Computed values

With DFT-PBE, we obtain for a thin film exposing the (001) face of iron diantimonide (about 8 Å thick) a density of electronic states g(E) within roughly 0.2 eV on either side of the Fermi level of 0.917 states/eV per atom, a DOS spin polarization near EF of -36.36 % and a max. atomic spin moment ms of 2.292 Bohr magnetons.
Experiment gives Mg (P63/mmc) a bulk modulus of 35.6 GPa (experimental value quoted from the AIP Handbook). With DFT-PBEsol, we obtain for hexagonal close-packed magnesium metal a bulk modulus K of 38 GPa.
Calculations on TiTaC2 (R-3m) with DFT-r2SCAN yield an εd of occupied Ta states of -5.06 eV.
With DFT-HSE06, we obtain for HgPd2F6 (R3) a largest site-resolved magnetic moment of 1.42 Bohr magnetons and a Js of 0.00 T.
Calculations on KCuI4 (Cm) with r2SCAN+rVV10 yield a theoretical density of 4.41 g/cc, an energy above the convex hull of competing phases of 129 meV per atom, an energy of cohesion of 2.34 eV atom⁻¹ and a density of states at the Fermi level of 0.19 per eV per atom.
Calculations on K3NaHfTe4 (Pnma) with r2SCAN+rVV10 with independent particles and HSE06's gap, at long wavelengths yield an IPA birefringence Δn(0) in the static limit of 0.025 and a static refractive index in the independent-particle approximation of 2.18.
With DFT-r2SCAN, we obtain for MoBe4C3 (P63/mmc) a net spin moment of 0.0 μ_B/atom.
With MACE-MPA-0 (machine-learned potential), we obtain for Mg4GeSnO8 (P3m1) a modulus of rigidity (Hill average) of 38.26 GPa, a VRH Young's modulus of 102.1 GPa, a single-crystal elastic constant C11 of 140.9 GPa, a single-crystal elastic constant C12 of 79.47 GPa, a single-crystal elastic constant C13 of 56.32 GPa and a single-crystal elastic constant C33 of 285.8 GPa.
Calculations on ScIn (Pm-3m) with DFT-r2SCAN yield a theoretical density of 5.95 g/cc and an energy of cohesion of 3.72 eV atom⁻¹.
Calculations on Ni2AlSi (P21) with DFT-r2SCAN yield a theoretical density of 6.25 g/cc, an energy above the convex hull of competing phases of 12 meV per atom, an energy of cohesion of 4.96 eV atom⁻¹ and a density of states at the Fermi level of 0.36 per eV per atom.
Experimentally, FeCl2 (R-3m) has a Curie-Weiss temperature of 20.4 K (magnetic susceptibility). With r2SCAN linear response, we obtain for iron(II) chloride (P21/c) (transition: Néel) a Weiss constant θ from linear-response Jij of 94 K.
Calculations on SnSi3 (P-4m2) with PET-OMAD-S (machine-learned potential) yield a transverse sound velocity vt of the polycrystalline aggregate of 3.119 km s⁻¹ and a ΘD (elastic) of 363.1 K.
Calculations on Ag6S2HCl (C2) with PBE+D4 (remark: doubtful) yield a hole conductivity effective mass (directional harmonic mean) of 1.195 m_0.
With DFT-HSE06, we obtain for NaTaOCl4 (C2) a calculated Eg^dir of 4.10 eV.
With DFT-r2SCAN, we obtain for Sc3Zr2N4 (R-3m) a theoretical density of 5.23 g/cc, an energy above the convex hull of competing phases of 61 meV per atom, an energy of cohesion of 6.60 eV atom⁻¹ and a density of states at the Fermi level of 0.32 per eV per atom.
Calculations on Li2NiC (P6/mmm) with r2SCAN+rVV10 yield a largest principal value of ωp of 8.77 eV and a ratio of the highest to the intermediate plasma energy ħω_p of 3.6.
With DFT-r2SCAN, we obtain for Ti3Co5Ni15P6 (R3m) a theoretical density of 7.72 g/cc, an energy above the convex hull of competing phases of 33 meV per atom, an energy of cohesion of 4.92 eV atom⁻¹ and a density of states at the Fermi level of 0.38 per eV per atom.
Calculations on wurtzite AlP (P63mc) with DD-RSH-CAM yield a calculated DD-RSH-CAM minimum direct gap minus fundamental gap of 0.53 eV.
Calculations on rock-salt manganese(II) selenide with r2SCAN, averaged at 300 K yield a direction-averaged hole mass of 0.38 m_0.
With MACE-MPA-0+D3(BJ) (machine-learned potential), we obtain for an isolated sheet of Sb2Se2Te (R3m) (1 layer) a cleavage energy Ecl of 0.4 J/m^2.
With the Hubbard-I limit (on PBEsol, with multiplets scaled to measurement), we obtain for YbP2O4Cl (Imma) a valency of the lanthanide ion within Hubbard-I of 3 and a ΔCT (occupied bands → 4f states) of 3.1 eV.
Calculations on rock-salt CaS (Fm-3m) (-1.6% biaxial strain in the (111) plane) with PET-OMat-S (machine-learned potential) yield an elastic strain energy of 4.432 meV per atom and a ⟨σ∥⟩ (tension positive) of -1.931 GPa.
As measured, NpAl3 (Pm-3m) has a density of 6.817 g/cm³ (X-ray density). Calculations on NpAl3 (Pm-3m) with DFT-r2SCAN yield a theoretical density of 6.80 g/cc, an energy above the convex hull of competing phases of 30 meV per atom, an energy of cohesion of 4.13 eV atom⁻¹ and a density of states at the Fermi level of 0.48 per eV per atom.
Measurements on GaAs (cubic, F-43m) at ambient pressure find a band gap of 1.4 eV (298 K). With GW (G₀W₀@PBE), we obtain for cubic gallium(III) arsenide (at 1 GPa) a calculated lowest direct band-gap energy E_dir of 1.338 eV.